Calculated properties

| Compound | Symmetry | Case | Method | Remark | Result | measured |
|---|---|---|---|---|---|---|
| Sr2Al | C2/m | (20-1) surface, ending in Sr over Sr | r²SCAN | - | surface energy 0.44 J/m² | - |
| ordered GaSb0.125As0.875 | F-43m | C atom occupying a Sb lattice site, under the most favorable growth conditions for the defect | r²SCAN with HSE06 band edges | - | formation energy with Fermi level in mid gap 1.07 eV | - |
| Ca2IrZnN | P4/mmm | - | r²SCAN | - | volume 18.9 Å³ per atom | - |
| Zn2OTe | P1 | - | the learned potential PET-MAD, at its own relaxed structure and not DFT's | - | volume in a learned potential, at its own relaxed structure 20.23 Å³ per atom; formation energy in a learned potential, at its own relaxed structures -1.045 eV per atom; energy above rivals in a learned potential, at its own relaxed structures 83 meV per atom | - |
| K2NaInBr4 | P2/m | - | r²SCAN+rVV10 shifted to the HSE06 gap | - | onset of direct absorption at 1 per μm 3.80 eV; theoretical onset above band gap 0.17 eV; onset of direct absorption at 10 per μm 4.24 eV; direct absorption at 589 nm 0.00 per μm; efficiency of an ideal solar cell 0.5 μm thick by direct absorption 0.3 % | - |
| ordered Hf0.5Zr0.5O2 | Pc | oxygen–zirconium divacancy, compositionally ordered alloy | HSE | - | transition level above valence band (-2/-3) 5.03 eV; transition level below conduction band (-2/-3) 0.55 eV; transition level above valence band (-3/-4) 5.37 eV; transition level below conduction band (-3/-4) 0.21 eV | - |
| YbAgGe | P-62m | - | r²SCAN+D3 | - | volume 20.2 Å³ per atom | volume = 19.81 Å³/atom (diffraction) |
| W2MoSe4S2 | P3m1 | - | r²SCAN+SOC | The undoped crystal's own electrons and holes change the coefficient by 10 μV/K or more up to 10¹⁸ per cm³ at 600 K and up to 10¹⁹ at 900 K, and the second set's often at heavier doping and lower temperature too. Those values, of which some even have their sign reversed, hang on the gap, and on giving electrons and holes the same relaxation time. r2SCAN usually makes a gap too narrow. HSE06 gives these bands a gap of 0.84 eV | undoped Seebeck coefficient (300 K) -203 μV/K; undoped Seebeck coefficient (600 K) -164 μV/K; undoped Seebeck coefficient (900 K) -137 μV/K | - |
| amorphous In46Sn24Zn20Ga10 oxide | - | - | r²SCAN+rVV10 | a learned potential made the glass | electronic dielectric constant 4.31; static dielectric constant 13.8 | - |
| AlNiPt2 | P4/mmm | - | r²SCAN | - | net moment 0.21 μB per atom | - |
| A15 Cr3Pt | - | (111)-plane biaxial strain: +0.75% | r²SCAN | - | density of states within about 0.2 eV of the Fermi level 1.418 states/eV per atom; energy relative to the unstrained cell 1.078 meV/atom; mean in-plane stress, positive in tension 1.903 GPa | - |
| GdAlO3 | R-3c | - | r²SCAN | - | Neel temperature 7.6 K; mean field temperature 10 K; Curie Weiss temperature -7.7 K; magnon bandwidth 0.80 meV; fastest magnon speed 0.26 km/s; slowest magnon speed 0.20 km/s | GdAlO3 (Pnma): Néel temperature = 3.87 K, Curie-Weiss temperature = -4.81 K |
| CmBS3 | Pna21 | - | HSE | - | theoretical band gap 3.26 eV | - |
| YPt3Sn | I4mm | - | r²SCAN | - | field gradient Vzz (Y) 9.54 ×10²¹ V/m²; field gradient's asymmetry (Y) 0.00; field gradient Vzz (Sn) -17.8 ×10²¹ V/m²; field gradient's asymmetry (Sn) 0.00 | - |
| rhombohedral YOF | - | - | r²SCAN shifted to the HSE06 gap | - | onset of direct absorption at 1 per μm 6.66 eV; theoretical onset above band gap 0.02 eV; onset of direct absorption at 10 per μm 7.64 eV; direct absorption at 589 nm 0.00 per μm; efficiency of an ideal solar cell 0.5 μm thick by direct absorption 0.0 % | - |
| ordered CuIn0.5Ga0.5O2 | C2/m | - | r²SCAN | - | mean electron mass 0.48 electron masses | - |
| Sc3GaTe2 | C2/m | - | r²SCAN | - | plasma frequency 2.02 eV; rms Fermi velocity 4.39 ×10⁵ m/s; resistivity times mean free path 54.7 ×10⁻¹⁶ Ω m²; lowest plasma frequency 1.87 eV; highest plasma frequency 2.11 eV; resistivity times mean free path along best axis 48.9 ×10⁻¹⁶ Ω m² | - |
| BaInP | Pnma | - | r²SCAN+rVV10 | - | energy of formation -0.97 eV per atom | - |
| TiAl3(101)/SnO2(100) stack, coincidence cell 2 | - | - | r²SCAN+rVV10 | - | shortest distance across 1.76 Å; interface dipole -1.60 eV | - |
| HfMnRuAl | F-43m | - | r²SCAN | - | site moments (Hf) -0.16 μB; site moments (Mn) 3.74 μB; site moments (Ru) 0.39 μB; site moments (Al) -0.06 μB | - |
| Fe3Co5Ni2 | Cm | Mn atom occupying a Fe lattice site (site 1 of 3), 1 of 9 replaced | GGA-PBEsol | doubtful | density of states within about 0.4 eV of the Fermi level 1.217 states/eV per atom; spin polarisation near the Fermi level -26.38 %; net spin moment of the cell 41.34 μB; largest spin moment on one atom 2.442 μB | - |
| Pd2Ga2O7 | C2/m | temperature: 300 | HSE | - | lattice thermal conductivity along c at 300 K by the Boltzmann equation in HSE06 16.21 W/(m K) | - |
| KCdCl3 | Pnma | - | r²SCAN+rVV10 | - | hole mass (along a) 2.0 m_e; hole mass (along b) 2.2 m_e; hole mass (along c) 11 m_e | - |
| Ba3WO6 | P21/c | - | r²SCAN | - | hole mass (along b) 3.8 m_e; hole mass (at 14° from the normal to the ab plane) 5.1 m_e; hole mass (at 14° from a) 8.6 m_e | - |